Q: What does r2SCAN give for Sr2PN3 (No. 64)?
A: The shear modulus G is 65.4 GPa, the Young's modulus E is 164 GPa, the Poisson's coefficient ν is 0.25, the density is 4.76 g/cm³, the modulus of hydrostatic compression is 110 GPa and the AU is 0.76.

Task: estimate the r2SCAN+rVV10 result for Tl3Br7Cl (No. 8).
Answer: shortest Tl–Br distance 2.69 Å and shortest Tl–Cl distance 2.77 Å

Task: estimate the rVV10 result for Be2F3I (No. 8).
Answer: lowest zone-center optical phonon frequency (negative if imaginary) 50.55 1/cm

Task: estimate the r2SCAN result for Ca5Ga4Al (No. 123).
Answer: Fermi-level DOS projected onto Ca 3d orbitals (per eV per Ca atom) 0.30, Fermi-level DOS projected onto Ga 4s orbitals (per eV per Ga atom) 0.041, Fermi-level DOS projected onto Ga 4p orbitals (per eV per Ga atom) 0.49 and Fermi-level DOS projected onto Al 3p orbitals (per eV per Al atom) 0.47

Q: What does rVV10 give for Bi2Te3-type indium(III) telluride?
A: The D(E) averaged from about 0.2 eV below to about 0.2 eV above EF is 0.323 states/eV per atom.

Task: estimate the r2SCAN result for Ba2Au2Al6Ge3 (No. 107).
Answer: ε″ (interband, 3 eV) 22 and ε″ (interband, 5 eV) 7.1

Q: What does r2SCAN give for InTaSe2 (No. 187)?
A: The relative change in cell parameter a (%) for a relative volume change of 1% is 0.28 and the percent change in lattice parameter c per 1% change in volume is 0.44.

Q: What does r2SCAN with HSE06 band edges give for a missing Mg atom (v_Mg) in magnesium cyanamide (No. 194) (remark: further charges may be stable)?
A: The ZPL position for electron capture by a center of charge -1 is 3.27 eV, the E_rel (e⁻ capture at q = -1) is 0.74 eV, the average vibrational quantum for electron capture by a centre of charge -1 is 75 meV, the lower bound on the Huang–Rhys factor S for electron capture in charge state -1 is 9.9, the classical electron capture barrier for charge state -1 is 2.16 eV and the photoluminescence peak energy for radiative recombination of a conduction-band electron with the defect in charge state -1 is 2.53 eV.

Task: estimate the r2SCAN result for Cu2MgO3 (Pmmn) (at 300 K).
Answer: median MFP of heat-carrying phonons 88 nm, median speed of heat-carrying phonons 3.4 km s⁻¹ and median phonon lifetime (heat-carrying modes) 26 ps

Task: estimate the r2SCAN+D4 result for Ag3PO4 (P-3m1) (+1% uniaxial strain along [11-20]).
Answer: V/N 13.6 Å³/atom
Experimentally, unstrained Ag3PO4 (P-43n) has a volume of 13.68 Å³/atom (diffraction).

Task: estimate the PET-OMAD-S (machine-learned potential) result for Cd4SeTe3 (No. 6) (biaxially strained by -0.5% in the (001) plane).
Answer: lowest zone-center optical phonon frequency (negative if imaginary) 25.33 1/cm

Task: estimate the r2SCAN result for EuMoO4F (P21/c) (at 600 K).
Answer: 100 × F_cubic/F_harmonic at classical thermal displacements 21, percent 4-phonon contribution to τ⁻¹ of heat-carrying phonons 30 and coherences' conductivity κC as a percentage of total lattice thermal conductivity 35

Q: What does r2SCAN give for C2H8ZnN2O4Te2 (No. 14) (P = 8 GPa)?
A: The calculated lowest direct band-gap energy E_dir is 2.301 eV.

Q: What does r2SCAN+SOC give for MnSb2S4 (No. 12)?
A: The magneto-crystalline anisotropy energy density K_MCA is 0.15 MJ/m³ and the anisotropy energy E_ani is 0.16 meV per magnetic atom.

Task: estimate the r2SCAN+U result for CaCu3Ga2Ru2O12 (No. 201).
Answer: E_hull 0.0 meV per atom and density 6.33 g/cm³

Task: estimate the PET-OMAD-S (machine-learned potential) result for Sr3PBr3 (No. 221).
Answer: heat of formation -1.91 eV atom⁻¹

Q: What does r2SCAN give for ScTiPt6 (No. 123)?
A: The plasma frequency is 3.49 eV, the rms electron group velocity at EF is 4.10 ×10⁵ m/s, the ρ·λ is 18.9 ×10⁻¹⁶ Ω m², the minimum unscreened plasma frequency is 3.36 eV, the ωp,max is 3.56 eV and the ρλ along the most favorable axis is 18.2 ×10⁻¹⁶ Ω m².

Task: estimate the r2SCAN result for InGeF7 (No. 4).
Answer: density 4.84 g/cm³, formation energy with respect to competing phases -37 meV per atom and cohesive energy per atom 4.07 eV atom⁻¹

Q: What does r2SCAN+rVV10 give for La4SnAs2Se (P2/m)?
A: The V/N is 30.6 Å³/atom.

Q: What does r2SCAN give for LaY2Sn (P4mm)?
A: The incompressibility is 49 GPa.

Task: estimate the HSE06 result for Al replacing Si (Al_Si) in Ca4Si2O7F2 (No. 14) (Wyckoff 4e, x = 0.23, y = 0.19, z = 0.63).
Answer: E(0/-) - E_VBM 1.23 eV and E_CBM - E(0/-) 5.22 eV

Task: estimate the r2SCAN+rVV10 shifted to the HSE06 gap result for Sn4TeS3 (Pmn21).
Answer: calculated E_onset − Eg 0.05 eV, direct absorption edge (α = 10 μm⁻¹) 1.26 eV, 589 nm absorption coefficient due to k-conserving transitions 53 per μm and ideal solar cell efficiency for a 0.5 μm thick absorber with direct absorption only 23.8 %

Task: estimate the r2SCAN result for CaBi2SiO6 (P212121).
Answer: net spin moment 0.00 μB per atom

Q: What does r2SCAN with the coupling to phonons give for Ta2V3Si (P63/mmc)?
A: The r2SCAN Sommerfeld coefficient is 22.41 mJ/(mol K²).

Q: What does HSE06 give for KTaO3 (Pm-3m)?
A: The clamped-ion dielectric permittivity ε(∞) is 4.53.
In the lab, it shows an electronic permittivity of 4.592.

Task: estimate the an estimate of Ce³⁺'s light (PBEsol ΔSCF and a learned potential's force constants, scaled to measurement) result for Sr2CaAlO4F (P4/mbm).
Answer: estimated Ce³⁺ 5d→4f emission energy 2.94 eV

Q: What does HSE06 give for PtGaCrO6 (No. 102)?
A: The calculated bandgap Eg for a single spin orientation is 3.13 eV.

Task: estimate the r2SCAN result for SrIrO3 (No. 63).
Answer: heat of formation -1.85 eV atom⁻¹

Q: What does r2SCAN give for Sc2TiNi3 (Immm)?
A: The average Bader charge of Sc is 1.49 e, the average Bader charge of Ti is 1.30 e and the average Bader charge of Ni is -1.43 e.

Q: What does r2SCAN give for the (100) Th3Si4 surface (No. 71)?
A: The work function φ is 3.16 eV.

Task: estimate the PET-OMat-S (machine-learned potential) result for FePtF6 (No. 148).
Answer: lowest zone-center optical phonon frequency (negative if imaginary) 112.3 1/cm

Task: estimate the r2SCAN+SOC result for electron carriers in TlNbOBr4 (No. 5) (remark: The undoped crystal's own electrons and holes change the coefficient by 10 μV/K or more up to 10¹⁸ per cm³ at 900 K, and the second set's often at heavier doping and lower temperature too. Those values hang on the gap, and on giving electrons and holes the same relaxation time. r2SCAN usually makes a gap too narrow. HSE06 gives these bands a gap of 1.71 eV).
Answer: Seebeck coefficient S at T = 900 K and doping concentration 1e+18 cm⁻³ -663 μV/K, Seebeck coefficient S at T = 900 K and doping concentration 1e+19 cm⁻³ -482 μV/K, Seebeck coefficient S at T = 900 K and doping concentration 1e+20 cm⁻³ -285 μV/K and Seebeck coefficient S at T = 900 K and doping concentration 1e+21 cm⁻³ -95 μV/K